Q: What does r²SCAN+U give for Ag₂CrF₆ [P1, No. 1]?
A: The magnetization M is 0.2 μB per atom.

Task: estimate the PBEsol result for beta-SiC (under 20 GPa).
Answer: calculated band gap 1.2 eV
In the lab, SiC (3C, F-43m) at ambient pressure shows a band gap of 2.36 eV (300 K).

Q: What does PBE give for Li2Pb [Cmcm]?
A: The crystallographic density Dx is 6.03 g cm⁻³, the energy above the convex hull of competing phases is 2 meV/atom, the atomisation energy per atom is 2.37 eV per atom and the density of states at the Fermi level is 0.27 per eV per atom.

Task: estimate the vdW-DF2 result for B2NAs [P-6m2] (on the lattice of B2NP).
Answer: calculated band gap 0.0 eV

Task: estimate the r²SCAN+rVV10 result for RbCuSe [Cmcm, No. 63].
Answer: crystallographic density Dx 3.60 g cm⁻³ and atomisation energy per atom 3.27 eV per atom

Q: What does r2SCAN give for YBi₂O₄Br [P4/mmm, No. 123]?
A: The crystallographic density Dx is 7.76 g cm⁻³, the energy above the convex hull of competing phases is -73 meV/atom and the atomisation energy per atom is 4.85 eV per atom.

Task: estimate the r2SCAN result for LiV₂TcO₉ [P4/n, No. 85].
Answer: crystallographic density Dx 3.20 g cm⁻³, energy above the convex hull of competing phases 36 meV/atom and atomisation energy per atom 5.41 eV per atom

Q: What does r2SCAN give for orthorhombic HgO?
A: The effective hole mass mh* along the direction of largest mass is 6.18 m0, the energy separation between the highest and second-highest valence bands at the VBM k-point is 0.00 eV, the smallest vertical gap to the next band up among states near the conduction band edge is 1.22 eV, the smallest separation ΔE_min to the next band for near-edge hole states is 0.00 eV, the splitting between the spin-up and spin-down conduction band minima is 0.00 eV and the abs(Ev↑ − Ev↓) is 0.00 eV.

Task: estimate the r²SCAN+U result for NaCaTiOsO6 [P21].
Answer: calculated band gap 0.2 eV

Task: estimate the a calculation of effective masses (r²SCAN on HSE06's structure, without spin-orbit coupling) result for Na₂O₂ [P6̄2m, No. 189].
Answer: average hole effective mass (r2SCAN) 3.58 m0, conduction-band density of states effective mass 0.80 m0, minimum directional electron effective mass 0.46 m0, electron effective mass in the heaviest direction 1.09 m0, energy of the next band above the CBM at the same k-point, relative to the CBM 0.65 eV and DOS effective mass md* for holes 5.88 m0

Task: estimate the r2SCAN result for TiAlN₂ [I4̄2d, No. 122] (same cell size and shape as GaAlN₂).
Answer: density of states N(E) averaged over approximately EF ± 0.2 eV 0.524 states/eV per atom

Task: estimate the r2SCAN result for Na₂CoFeO₄ [P2/m, No. 10].
Answer: maximum magnetic moment on an individual atom 3.92 μ_B, magnetization 0.00 T and energetic preference for ferromagnetism over the lowest-lying alternative ordering -1 meV per magnetic atom

Q: What does HSE06 give for Cs4I3Br [Pmm2]?
A: The formation enthalpy is -1.7 eV per atom.

Task: estimate the PBE0 result for CdSeO₃ [Pnma, No. 62].
Answer: bandgap calculated with the PBE0 hybrid functional 5.43 eV

Task: estimate the r2SCAN result for Cd₂BiI [R3̄m, No. 166].
Answer: formation enthalpy -0.1 eV per atom

Task: estimate the r²SCAN+U result for MnCrO₂(OH)₂ [Fdd2, No. 43].
Answer: crystallographic density Dx 4.44 g cm⁻³

Task: estimate the HSE06 result for cubic BAs [F-43m] (at 2.5 GPa).
Answer: calculated smallest valence-to-conduction band gap at the same k-point 4.162 eV
In experiments on BAs (zinc blende, F-43m) at ambient pressure, the smallest direct gap is 4.12 eV (300 K, spectroscopic ellipsometry).

Task: estimate the r2SCAN result for YGaSi [I4̄m2, No. 119].
Answer: crystallographic density Dx 5.26 g cm⁻³, atomisation energy per atom 4.60 eV per atom and density of states at the Fermi level 0.15 per eV per atom

Q: What does r2SCAN give for CaGdAu2Ge2 [P3m1]?
A: The crystallographic density Dx is 9.41 g cm⁻³, the energy above the convex hull of competing phases is 28 meV/atom, the atomisation energy per atom is 4.26 eV per atom and the density of states at the Fermi level is 0.41 per eV per atom.

Task: estimate the RPBE result for alpha-Rh₂As (compare: elements).
Answer: volume calculated with the RPBE functional 16.03 A^3/atom and RPBE formation energy -0.425 eV per atom

Task: estimate the r²SCAN+rVV10 result for LaThBr [P3̄m1, No. 164] (remark: the magnetic order is undecided).
Answer: maximum magnetic moment on an individual atom 0.17 μ_B, magnetization 0.09 T, absolute value of the spin polarization at EF 7 % and energetic preference for ferromagnetism over the lowest-lying alternative ordering 0.0 meV per magnetic atom

Q: What does HSE06@PBE give for Cd₂MgS₃ [P3m1, No. 156]?
A: The calculated smallest valence-to-conduction band gap at the same k-point is 2.546 eV.

Task: estimate the PET-MAD-S 1.6 (machine-learned potential) result for antifluorite Mg₂Sn [Fm3̄m, No. 225] (+3% biaxial strain parallel to (001), zero out-of-plane strain).
Answer: strain energy 14.83 meV/atom and mean biaxial stress (tension positive) 2.892 GPa

Task: estimate the PET-OMat-S (machine-learned potential) result for GaBAs₂ [R3m, No. 160] ((0001) plane strained biaxially by +2.4%).
Answer: strain energy 10.75 meV/atom and mean biaxial stress (tension positive) 3.713 GPa